1. RbNaMg₃Te₄ (P2): r2SCAN+rVV10 theoretical density 3.64 g/cm³, atomization energy per atom 3.00 eV atom⁻¹
2. PbZrBr₆ (P312): LDA (remark: doubtful: it includes the strain energy of another functional's geometry) heat of formation -1.52 eV atom⁻¹
3. Pt₂Al₃ (P3̄m1), -3% isotropic strain within the (0001) plane: MEAM (force field) ΔE vs. the undeformed cell 31.57 meV atom⁻¹, mean in-plane stress σ∥ (positive = tensile) -10.68 GPa
4. beta-HfNCl: r2SCAN+D4 theoretical density 7.35 g/cm³, E_compound − E_competing phases -158 meV atom⁻¹
5. Sr₂AgCd (Fm3̄m): linear response in PBEsol electron-phonon coupling constant 0.42
6. Fe₄RuRh₃ (Im3̄m): r2SCAN E_compound − E_competing phases 14 meV atom⁻¹
7. LiZnI₅ (Cm): HSE06 calculated minimum direct energy gap 2.15 eV
8. CaSiO₂(OH)₂ (I4cm): r2SCAN+rVV10 theoretical density 2.70 g/cm³, E_compound − E_competing phases 105 meV atom⁻¹, atomization energy per atom 5.27 eV atom⁻¹ [lab value: CaSiO2(OH)2 (tobermorite): density 2.44 g/cm³]
9. Ca₂Mg₂Hg (I4/mmm): r2SCAN, for the best-conducting or the mean polarisation energy of the lowest-lying plasmon mode for the most conducting or the mean polarization 9.29 eV
10. rutile GeO2 (P42/mnm), +1.5% biaxial strain in the (110) plane: PBE min. optical phonon freq. at Γ (imag. as negative) 160.1 cm^-1
11. Na₂BaZn (Fm3̄m): r2SCAN theoretical density 3.14 g/cm³, E_compound − E_competing phases 235 meV atom⁻¹, atomization energy per atom 1.28 eV atom⁻¹
12. Na₃Cu₂O₄ (P2₁/c): r2SCAN theoretical density 3.66 g/cm³, E_compound − E_competing phases -4 meV atom⁻¹, atomization energy per atom 3.71 eV atom⁻¹
13. CaAc2Te7 (Cmmm): r2SCAN+rVV10, from the Fermi surface average plasma frequency 5.18 eV
14. InTe, freestanding sheet, bilayer, 180° twist, Te on top of In: HSE06 EA 3.85 eV
15. Hf₄Ag₃ (I4/mmm): r2SCAN incompressibility 122 GPa
16. AsTeBr (P3m1): r2SCAN+rVV10 theoretical density 5.45 g/cm³, E_compound − E_competing phases -34 meV atom⁻¹, atomization energy per atom 2.60 eV atom⁻¹
17. KBe2PS (I4mm): r2SCAN net magnetization 0.00 Bohr magnetons per atom
18. Cd3HgTe2Se2 (Pm): r2SCAN harmonic mean of the directional hole effective masses 0.153 m0
19. BaPdAl (Pbcm): r2SCAN cell volume per atom 25.1 Å^3/atom
20. chromatite (CaCrO₄): r2SCAN shear modulus 31.2 GPa, elastic modulus 83 GPa
21. SrPtS2 (C2/m): PBE heat of formation -1.15 eV atom⁻¹
22. HfZr₂Rh₃Bi₃ (Imm2): r2SCAN+D4 cell volume per atom 21.6 Å^3/atom
23. GdPt3 (P63/mmc): r2SCAN theoretical density 17.52 g/cm³, E_compound − E_competing phases 21 meV atom⁻¹, atomization energy per atom 6.24 eV atom⁻¹, DOS at EF 0.85 per eV per atom
24. B1 BaS: PBE harmonic mean of the directional hole effective masses 0.582 m0
25. LuGeF₇ (P2₁/c): PBE0 cell volume per atom 12.9 Å^3/atom
26. monoclinic Na₃AlF₆: PBE incompressibility 48 GPa
27. SrCaPt2 (Amm2): PBEsol cell volume per atom 24.0 Å^3/atom
28. antifluorite Na₂Te: PBEsol+SOC harmonic mean of the directional hole effective masses 0.538 m0
29. Na2O (Fm-3m): LDA cell volume per atom 13.2 Å^3/atom [lab value: volume 14.25 Å³/atom (diffraction)]
30. Na₂MnSiO₄ (Pc): r2SCAN cell volume per atom 13.0 Å^3/atom
31. Cs₂KOsO₄(O₂) (Imm2): r2SCAN theoretical density 5.18 g/cm³, atomization energy per atom 4.11 eV atom⁻¹
32. LaRh₂Sn₂ (P4/nmm): PBEsol cell volume per atom 21.3 Å^3/atom